formula, symmetry, case, lab value, theory, remark, result
CsBiSiS4, P2_1/c, -, -, r²SCAN+rVV10 and r²SCAN, -, strongest Raman line 79 cm-1; strongest Raman line percent of area 35; strongest Raman line efficiency 2300 ×10⁻⁹ per cm per sr; total Raman efficiency 6600 ×10⁻⁹ per cm per sr; mean electronic permittivity 5.23
Cu3Nb2O8, P-1, -, "ordered moment 0.89 μB (for Cu, the larger of two copper sites' moments, at 1.6 K, by neutron diffraction, on a powder)", r²SCAN, -, largest spin moment within a sphere 0.66 μB
ordered Co2HfSi1.5Ge0.5, Amm2, -, -, GGA-PBEsol, -, density of states within about 0.2 eV of the Fermi level 0.538 states/eV per atom
D022 NbPd3, I4/mmm, -, -, r²SCAN, -, resistivity times mean free path along worst axis 19.6 ×10⁻¹⁶ Ω m²
YZr2F11(100), Ibam, "F (out of ZrF) termination above 2 F, Zr (out of ZrF) and 2 F, from the bulk band edges", -, r²SCAN, -, surface electron affinity 4.60 eV
V2Nb7, C2/m, at 2 GPa, -, r²SCAN, -, lattice constant a 13.41 Å; lattice constant b 4.531 Å; lattice constant c 5.350 Å; density 8.246 g/cm³; mean distance to the nearest neighbour 2.751 Å; mean distance from the V site to its 8 nearest neighbours 2.781 Å
C8H2ClIN2S2Se2, Pc, -, -, r²SCAN+rVV10 shifted to the HSE06 gap, -, refractive index at long wavelengths 2.17; electronic permittivity 4.71; refractive index at 589 nm 2.47; birefringence at long wavelengths 0.444; birefringence at 589 nm 0.713; onset of direct absorption at 1 per μm 2.37 eV
NaGeCl3, R3c, biaxially strained by +2.25% in the (0001) plane, -, r²SCAN, -, lowest optical phonon at the zone centre (negative if imaginary) 39.77 cm⁻¹; mean electronic relative permittivity 2.631; long-wavelength refractive index (mean over directions) 1.622; birefringence (extraordinary less ordinary index) -0.039
K3Na(SO4)2, P-3m1, electrons, -, HSE06 with spin–orbit coupling, -, Seebeck coefficient at 600 K (doping 1e+18 per cm³) -496 μV/K; Seebeck coefficient at 600 K (doping 1e+19 per cm³) -300 μV/K; Seebeck coefficient at 600 K (doping 1e+20 per cm³) -126 μV/K
P63/mmc V2AlC(0001) on P-4m2 Ga2AsP(100) [zincblende (110)], -, -, -, r²SCAN+rVV10 with HSE06 band edges, this method failed a lab check: a barrier's change between two metals on one substrate, electron barrier 0.84 eV; hole barrier 0.92 eV
Sc3GeN, Pm-3m, -, -, r²SCAN, -, calculated band gap 0.00 eV
MnFePo2, Pccm, -, -, r²SCAN+rVV10, -, net moment 0.00 μB/atom
Ca3IrO6, R-3, "Ca 2p core level, reference: calcium, in space group 225", -, r²SCAN, -, binding energy from the valence band top 343.92 eV; binding energy shift -2.28 eV; initial state part of the shift -4.52 eV; screening part of the shift 2.24 eV
SrMgPd4Sb2, R-3m, -, -, r²SCAN, -, absorption of a small sphere in water (400 to 700 nm) 27 μm²/μm³; absorption of a small sphere in water (700 to 1350 nm) 6.1 μm²/μm³
KCdBiCl6, P312, -, -, GGA-PBEsol, -, shear modulus (Hill average) 5.63 GPa; Young's modulus (Hill average) 14.93 GPa; elastic constant C11 30.81 GPa; elastic constant C12 17.66 GPa; elastic constant C13 10.09 GPa
AlP, F-43m, -, electronic permittivity 7.56, r²SCAN, a coarse k-mesh leaves it low, electronic permittivity 7.3
Co2C, Pnnm, -, -, r²SCAN, -, largest atomic moment 0.69 μB; magnetisation 0.00 T; size of the spin polarisation at Fermi level 0.00 %; lead of parallel spins over the best other order -19 meV per magnetic atom
ScAg2Zn10, Fmmm, -, -, r²SCAN, -, reflectance (450 nm) 62 %; reflectance (550 nm) 57 %; reflectance (633 nm) 60 %; reflectance (650 nm) 61 %
Ta2Cr3Ge, R-3m, -, -, r²SCAN, -, states at the Fermi level per eV per atom of its element (Ta 5d) 0.26; states at the Fermi level per eV per atom of its element (Cr 3d) 0.33; states at the Fermi level per eV per atom of its element (Ge 4s) 0.013; states at the Fermi level per eV per atom of its element (Ge 4p) 0.070
MnAl2Te4, I-42m, -, -, r²SCAN+rVV10, -, mean spins with what they induce (Mn) 5 μB
ZrCu, Pm-3m, -, -, r²SCAN, -, net moment 0.39 μB/atom
Ca3Zn2Ge2, C2/m, -, -, r²SCAN, -, field gradient Vzz (Zn) 10.8 ×10²¹ V/m²; field gradient's asymmetry (Zn) 0.15; quadrupole coupling size (Zn) 31.8 MHz; highest NQR line (Zn) 9.51 MHz; field gradient Vzz (Ge) 14.5 ×10²¹ V/m²; field gradient's asymmetry (Ge) 0.22
Ag2GeS3(100) on top of SnO2(110), -, -, -, r²SCAN+rVV10, -, work of separation 0.443 J/m²; shortest distance across 2.40 Å; interface dipole -0.283 eV
ordered In0.4Ga0.4Al0.2P, Imm2, -, -, r²SCAN, -, volume 22.4 Å³/atom
Hf3Zr3FeAl2, P-62m, -, -, r²SCAN, -, nearest neighbours (Zr–Fe) 2.59 Å; nearest neighbours (Hf–Al) 2.94 Å
RaAl4S7, Pmn2_1, -, -, r²SCAN, -, nearest neighbours (Al–S) 2.21 Å; nearest neighbours (Ra–S) 3.49 Å
K4MgBi2, R-3m, -, -, r²SCAN, -, volume 47.8 Å³/atom
amorphous Sn27Zn5In3.6O64.4, -, -, -, r²SCAN, a learned potential made the glass, static dielectric constant 15.602
AmOBr, -, "two-dimensional (2D) nanosheet, ε_biax = +2.25% in plane", -, HSE, -, ionization energy 6.73 eV
Os2MnCoSn8, P422, 1 + 1 superlattice, -, MS-PBEl, -, calculated band gap 0.00 eV
LaRhZnIn3, Pmma, -, -, r²SCAN, -, field gradient Vzz (Zn) -10.2 ×10²¹ V/m²; field gradient's asymmetry (Zn) 0.01; quadrupole coupling size (Zn) 30.2 MHz; highest NQR line (Zn) 9.06 MHz
Ba4BiSn3O12, Im-3m, -, -, r²SCAN, -, mean Bader charge (Ba) 1.59 e; mean Bader charge (Bi) 2.32 e; mean Bader charge (Sn) 2.53 e; mean Bader charge (O) -1.36 e